marcasite iron disulfide (FeS2) [Pnnm], external pressure of 8 GPa by PET-OMAD-S (machine-learned potential) → lowest zone-centre optic mode frequency (negative when imaginary) 203.0 1/cm, average linear thermal expansion coefficient at 300 K 6.363 ppm/°C, macroscopic Grüneisen parameter at 300 K 1.351, isobaric heat capacity Cp at T = 300 K 60.00 J/(mol K), absolute entropy at 298.15 K 49.08 J/(mol K); vs observed: FeS2 (Pa-3) at ambient pressure: linear thermal expansion coefficient 9.25 10⁻⁶/K (283 to 338 K, precision X-ray powder diffraction); FeS2 (marcasite, Pnnm) at ambient pressure: heat capacity 62 J/(mol K), standard entropy 53.87 J/(mol K) (298 K); FeS2 (pyrite, Pa-3) at ambient pressure: Grüneisen parameter 1.47